When Zr$_3$Fe$_2$Cu (Cmmm) (+1% biaxial strain parallel to (001)) is calculated with PET-OMat-S (machine-learned potential), the average volume per atom is 16.6 Å³/atom.

When the Cu$_3$Al(100)/ZnSb$_2$O$_6$(101) interface is calculated with r2SCAN+rVV10, the shortest film–substrate distance is 1.74 Å and the interface dipole potential is -1.06 eV.

When BaCuAsS$_4$ (I$\bar{4}$) is calculated with r2SCAN+rVV10, the elastic modulus c$_{16}$ is 0.2 GPa.

We ran r2SCAN+rVV10 on Sc2NiSi (Fm-3m) and found that its E$_{form}$ is -0.58 eV/atom.

When La$_2$NiPt$_4$Si$_3$ (P$\bar{4}$m2) is calculated with DFT-r2SCAN, the average Bader volume of La is 19.9 Å3, the average Bader volume of Ni is 12.6 Å3, the average Bader volume of Pt is 22.9 Å3 and the average Bader volume of Si is 12.6 Å3.

When KLiO (Cmce) is calculated with DFT-HSE06, the calculated electronic band gap is 4.12 eV.

We ran DFT-PBE on hcp Ho and found that its shear modulus (isotropic average) is 28.2 GPa, its tensile modulus (isotropic) is 69.4 GPa, its Poisson coefficient ν in the isotropic approximation is 0.229, its c$_{11}$ is 79.6 GPa, its c$_{12}$ is 23.7 GPa and its c$_{13}$ is 23.0 GPa. Experimentally, it has a shear modulus of 26.7 GPa (hcp), a Young's modulus of 64.8 GPa (hcp, 300 K), a Poisson's ratio of 0.231 (298 K), a C11 of 76.5 GPa (295 K, measured values compiled by Hearmon), a C12 of 25.6 GPa (295 K, measured values compiled by Hearmon) and a C13 of 21 GPa (single crystal).

When a defect pair of a substitutional Ge impurity and a substitutional B impurity in diamond (C) is calculated with DFT-r2SCAN, the lowest energy found at a separation of 2.52 Å relative to the nearest-neighbor pair (charge state -1) is -1.06 eV, the lowest energy found at a separation of 2.95 Å relative to the nearest-neighbor pair (charge state -1) is -1.08 eV and the lowest energy found at a separation of 3.56 Å relative to the nearest-neighbor pair (charge state -1) is -0.98 eV.

We ran r2SCAN+U on LiSr$_2$PuO$_6$ (P2$_1$/c) and found that its plutonium 6d occupation number per atom is 1.7, its barycentre of the filled part of the Pu 6d band referenced to the valence band edge E$_v$ is -3.20 eV, its plutonium 5f occupation number per atom is 4.7, its barycentre of the filled part of the Pu 5f band referenced to the valence band edge E$_v$ is -1.81 eV, its oxygen 2p occupation number per atom is 4.8 and its barycentre of the filled part of the O 2p band referenced to the valence band edge E$_v$ is -1.88 eV.

When SrNb$_2$O$_6$ (Pbam) is calculated with DFT-r2SCAN, the minimum Nb–O interatomic distance is 1.86 Å and the minimum Sr–O interatomic distance is 2.60 Å.

We ran PET-OMat-S (machine-learned potential) on Mn$_5$HgS$_2$Te$_4$ (P3m1) (remark: not the ground state) and found that its softest optical mode frequency at q = 0 (negative if unstable) is 17.46 cm⁻¹.

We ran DFT-r2SCAN on Cu$_4$In$_3$Sn$_3$Sb$_2$ (R3m) and found that its density of states within about 0.4 eV of the Fermi energy is 0.363 states/eV per atom.

When LaCo$_{12}$B$_6$ (R$\bar{3}$m) is calculated with DFT-r2SCAN, the density of states within about 0.4 eV of the Fermi energy is 0.677 states/eV per atom, the degree of spin polarisation around E$_F$ is -32.75 % and the largest local magnetic moment (spin contribution) is 1.351 μ_B. In experiments on it, the ordered moment is 0.84 μB (for Co, 2 K, 18h site, conical structure, neutron diffraction).

When I substituting for Te in Pb4SSe2Te (P2/m) (1 in 4) is calculated with BEEF-vdW (remark: doubtful: it includes the strain energy of another functional's geometry), the energy of substitution is 0.08 eV.

When Pr2Ni7 (R-3m) is calculated with DFT-r2SCAN, the d$_{NN}$(Ni–Ni) is 2.43 Å and the minimum Pr–Ni interatomic distance is 2.87 Å.

We ran DFT-r2SCAN on TbCuB$_5$O$_{10}$ (Ibam) and found that its average vibrational frequency of the terbium atoms is 137 cm⁻¹, its average vibrational frequency of the copper atoms is 210 cm⁻¹, its average vibrational frequency of the boron atoms is 889 cm⁻¹ and its average vibrational frequency of the oxygen atoms is 548 cm⁻¹.

When Nb$_{10}$Mo (C2/m) (pressurized to 8 GPa) is calculated with N12, the density of states within about 0.4 eV of the Fermi energy is 1.277 states/eV per atom.

When a sheet of CaPb2O2Cl2 is calculated with DFT-PBEsol, the calculated largest spacing between adjacent energy levels near the Fermi level is 3.084 eV and the calculated HOMO-LUMO energy gap ΔE$_{HL}$ is 3.084 eV.

We ran r2SCAN+U on Ca6ZnMnO8 (P4/mmm) and found that its calculated electronic band gap is 2.35 eV.

We ran DFT-HSE06 on Mg3TeO6 (Ia-3) and found that its average volume per atom is 10.8 Å³/atom.

When Ca$_7$Ge$_2$NbN$_9$ (P2$_1$/m) is calculated with r2SCAN shifted to the HSE06 gap, the long-wavelength limit of the optical refractive index n$_∞$ is 2.30, the optical permittivity ε$_{opt}$ is 5.31, the refractive index at 589 nm is 2.41, the static electronic birefringence is 0.063, the optical anisotropy Δn (589 nm) is 0.092 and the reciprocal dispersive power is 16.

When BeZn4Se5 (R3m) is calculated with PET-OMAD-S (machine-learned potential), the softest optical mode frequency at q = 0 (negative if unstable) is 38.35 cm⁻¹, the orientation-averaged phonon thermal conductivity at room temperature is 14.71 W m⁻¹ K⁻¹, the κ$_{ph}$(300 K) perpendicular to the c axis is 16.09 W m⁻¹ K⁻¹ and the average lattice thermal conductivity of the isotopically pure crystal at room temperature is 15.42 W m⁻¹ K⁻¹.

When CaPdBi3 (Amm2) is calculated with r2SCAN+rVV10, the imaginary part of the dielectric constant due to interband transitions at 3 eV is 10 and the imaginary part of the dielectric constant due to interband transitions at 5 eV is 6.1.

When CaEu$_2$TaO$_6$ (P2$_1$/c) is calculated with DFT-r2SCAN, the size of the Ta NMR quadrupolar coupling C$_Q$ is 477 MHz and the maximum tantalum nuclear quadrupole resonance (NQR) frequency is 92.8 MHz.

We ran MACE-MPA-0 (a learned potential that was trained on PBE), at its own relaxed structure and not DFT's on KB$_3$O$_5$ (P2$_1$/c) and found that its average volume per atom is 12.7 Å³/atom.

We ran DFT-HSE06 on an O vacancy defect in Pb$_5$Zr$_2$Ti$_3$O$_{15}$ (Pmm2) (2h position, fractional coordinates 0.5, 0.1, 0.89) (remark: further charges may be stable) and found that its (0/2+) transition level above the valence band is 2.78 eV and its (0/2+) transition level below the conduction band is 0.57 eV.

We ran DFT-r2SCAN on the crystalline PdRu–a-HfSiO$_4$ interface, with 4.5 interfacial O atoms per nm² (remark: a learned potential made the glass) and found that its workfunction of the detached gate metal is 5.809 eV and its unrelaxed W$_{sep}$ is 0.973 J m-2.

When Sr2CrPd3As4 (P-4m2) is calculated with DFT-r2SCAN, the minimum Pd–As interatomic distance is 2.53 Å, the minimum Cr–As interatomic distance is 2.60 Å and the minimum Sr–As interatomic distance is 3.35 Å.

When LaY$_2$Cu$_4$Ge$_4$ (Immm) is calculated with DFT-r2SCAN, the bulk resistivity times mean free path along the axis where the product is largest is 42.2 ×10⁻¹⁶ Ω m².

When Sr 3d core-level photoemission in SrMnSbF (P4/nmm) (reference: strontium, in space group 225) is calculated with DFT-r2SCAN, the core-electron binding energy (CEBE) measured from the VB top is 134.13 eV, the binding energy shift ΔE$_B$ is -0.07 eV, the initial-state BE shift is -1.27 eV and the relaxation contribution to the binding energy shift is 1.20 eV.

We ran DFT-r2SCAN on CaSiO$_3$ (P2$_1$/m) and found that its Fröhlich coupling constant α for electrons is 2.50, its electron polaron stabilization energy is 168 meV, its effective mass of the electron polaron is 0.82 m_0, its Fröhlich coupling constant α for holes is 8.74 and its effective LO phonon energy ħω_LO is 65 meV.

When Mg$_6$CoMnO$_8$ (P4/mmm) is calculated with r2SCAN+U, the splitting between the top valence band and the next same-spin band is 0.14 eV.